According to PBEsol, Ni$_2$AuZn$_3$ (P4/mmm) (using the Ni$_2$AuCu$_3$ cell parameters) (remark: without LO-TO splitting) has a top zone-centre optical mode of 269 cm^-1.

According to r2SCAN, Mo3Ag (Pm-3n) (remark: without LO-TO splitting) has a top zone-centre optical mode of 229 cm^-1.

According to r2SCAN, CrCu$_3$As$_2$ (P$\bar{4}$m2) (remark: without LO-TO splitting) has a top zone-centre optical mode of 277 cm^-1.

According to PBEsol, Pt$_2$Cu$_5$Ni (I4/mmm) ((100) in-plane biaxial strain of +2%, no out-of-plane cell relaxation) (remark: without LO-TO splitting) has a top zone-centre optical mode of 242 cm^-1.

At the MEAM (force field) level, TiNi$_2$ (Cmcm) (+2% strain along the [010] axis, no transverse cell relaxation) (remark: doubtful: it relaxed to a cell whose proportions differ from the given one's by over 8%; without LO-TO splitting) shows a top zone-centre optical mode of 295 cm^-1.

At the PBEsol level, Fe$_3$Zn (Fm$\bar{3}$m) (remark: without LO-TO splitting) shows a top zone-centre optical mode of 289 cm^-1.

At the r2SCAN level, cubic CeO$_2$ (biaxial ε$_∥$ = -1%, (001) plane) (remark: without LO-TO splitting) shows a top zone-centre optical mode of 452 cm^-1. In experiments on unstrained CeO2 (cubic fluorite, Fm-3m), the highest zone-centre phonon is 464 cm⁻¹ (ceramic, 300 K, Raman scattering).

According to MACE-MPA-0 (machine-learned potential), MnHfO3 (R-3) (on the lattice of MnPtO3) (remark: without LO-TO splitting) has a top zone-centre optical mode of 644 cm^-1.

At the PBEsol level, Ti$_3$Ni$_2$Zn$_3$ (P$\bar{6}$2m) (remark: without LO-TO splitting) shows a top zone-centre optical mode of 261 cm^-1.

According to r2SCAN, SrB$_2$O$_4$ (Pbcn) (remark: without LO-TO splitting) has a top zone-centre optical mode of 1587 cm^-1.

According to r²SCAN+rVV10, Ta4BTe8 (Pbam) (remark: without LO-TO splitting) has a top zone-centre optical mode of 708 cm^-1.

At the HSE06 level, TiNbCr$_4$ (F$\bar{4}$3m) (remark: without LO-TO splitting) shows a top zone-centre optical mode of 422 cm^-1.

According to r2SCAN, BaCdAsF (P4/nmm) (using the BaCdSbF cell parameters) (remark: without LO-TO splitting) has a top zone-centre optical mode of 225 cm^-1.

According to r²SCAN+rVV10, MgZnSe$_2$ (I$\bar{4}$2d) (remark: without LO-TO splitting) has a top zone-centre optical mode of 300 cm^-1.

According to r2SCAN, CaBi$_2$HfO$_6$ (R3) (remark: without LO-TO splitting) has a top zone-centre optical mode of 658 cm^-1.

At the r2SCAN level, Zr3Ni20B6 (Fm-3m) (remark: without LO-TO splitting) shows a top zone-centre optical mode of 527 cm^-1.

At the r2SCAN level, Er$_3$CuSiS$_7$ (P6$_3$) (remark: without LO-TO splitting) shows a top zone-centre optical mode of 559 cm^-1.

According to rev-vdW-DF2, PtMoSe$_4$ (C2/m) (remark: without LO-TO splitting) has a top zone-centre optical mode of 236 cm^-1.

According to r²SCAN+rVV10, BaAl$_2$Te$_4$ (I422) (remark: without LO-TO splitting) has a top zone-centre optical mode of 353 cm^-1.

According to PBEsol, Li6YLuAs4 (C2/m) (remark: without LO-TO splitting) has a top zone-centre optical mode of 471 cm^-1.

According to PBEsol, HfScCoNi (Amm2) (remark: without LO-TO splitting) has a top zone-centre optical mode of 251 cm^-1.

At the PBEsol level, In$_5$AlSb$_4$As$_2$ (P3m1) (remark: without LO-TO splitting) shows a top zone-centre optical mode of 289 cm^-1.

According to r2SCAN, Sr$_2$CaWO$_6$ (P2$_1$/c) (remark: without LO-TO splitting) has a top zone-centre optical mode of 816 cm^-1. As measured, it has a highest zone-centre phonon of 818 cm⁻¹ (powder, Raman).

At the r2SCAN level, ScGeSbO$_6$ (P4$_2$nm) (remark: without LO-TO splitting) shows a top zone-centre optical mode of 799 cm^-1.

According to PBEsol+U, BaV$_3$(BO$_3$)$_4$ (P1) (remark: without LO-TO splitting) has a top zone-centre optical mode of 1330 cm^-1.

At the PBEsol level, Ca$_2$Ni$_3$As (R$\bar{3}$m) (using the Ca$_2$Rh$_3$As cell parameters) (remark: without LO-TO splitting) shows a top zone-centre optical mode of 229 cm^-1.

According to PET-OMAD-S (machine-learned potential), TaNb$_2$Ag$_6$In$_3$ (Cmmm) (remark: doubtful: the cell isn't fully relaxed; without LO-TO splitting) has a top zone-centre optical mode of 191 cm^-1.

According to SevenNet-l3i5 (machine-learned potential), PbCu$_3$O$_2$Se$_2$ (Fmm2) (remark: without LO-TO splitting) has a top zone-centre optical mode of 613 cm^-1.

At the PET-MAD-S 1.6 (machine-learned potential) level, CdLaYAl (F$\bar{4}$3m) (remark: without LO-TO splitting) shows a top zone-centre optical mode of 188 cm^-1.

According to r²SCAN+rVV10, SrBi$_2$Se$_4$ (R$\bar{3}$m) (remark: without LO-TO splitting) has a top zone-centre optical mode of 180 cm^-1.

At the HSE06 level, SrMgMnPt2 (I-4m2) (remark: not the ground state; without LO-TO splitting) shows a top zone-centre optical mode of 266 cm^-1.

According to HSE06, CdHgZn$_2$S$_4$ (R3m) (remark: without LO-TO splitting) has a top zone-centre optical mode of 331 cm^-1.